The electron affinity of the Cr atom is 0.68 eV. The element Ag has an electron affinity of 1.30 eV.